{"formula": "YRhC2", "sg": "Amm2", "case": "+2% uniaxial strain along [010]", "xc": "PBEsol+DMFT", "electronic specific-heat coefficient γ [mJ/(mol K²)]": 1.888}
{"formula": "delafossite PdCoO2", "sg": "R-3m", "case": "+4.5% shear strain between [1-100] and [0001]", "xc": "PBEsol+DMFT", "electronic specific-heat coefficient γ [mJ/(mol K²)]": 1.448, "lab value": "unstrained PdCoO2 (R-3m): Sommerfeld coefficient = 1.28 mJ/(mol K²)"}
{"formula": "ScAgNiSn", "sg": "F-43m", "xc": "PBEsol+DMFT", "electronic specific-heat coefficient γ [mJ/(mol K²)]": 4.512}
{"formula": "Co3NiCu4", "sg": "Fmm2", "xc": "PBEsol+DMFT", "electronic specific-heat coefficient γ [mJ/(mol K²)]": 170.16}
{"formula": "TiGaSi", "sg": "Cmcm", "case": "+1.6% uniaxial strain along [010]", "xc": "PBEsol+DMFT", "electronic specific-heat coefficient γ [mJ/(mol K²)]": 4.278}
{"formula": "Nb2Cr3Fe", "sg": "R-3m", "xc": "PBEsol+DMFT", "electronic specific-heat coefficient γ [mJ/(mol K²)]": 35.238}
{"formula": "Cu3AlS4", "sg": "I-42m", "xc": "PBEsol+DMFT", "electronic specific-heat coefficient γ [mJ/(mol K²)]": 15.800}
{"formula": "Mo3S4Se2", "sg": "Cm", "case": "on the lattice of Hf3S4Se2", "xc": "PBEsol+DMFT", "electronic specific-heat coefficient γ [mJ/(mol K²)]": 32.751}